Laboratory data

composition, source, volume of the unit cell
"BaPt2As2 (P4/nmm, 10 atoms per cell, X-ray diffraction)", experimental, "208.7 Å³, or 20.87 Å³ per atom"
"K4P3 (Cmcm, Z = 4, diffraction)", experimental, "836 Å³, or 29.86 Å³ per atom"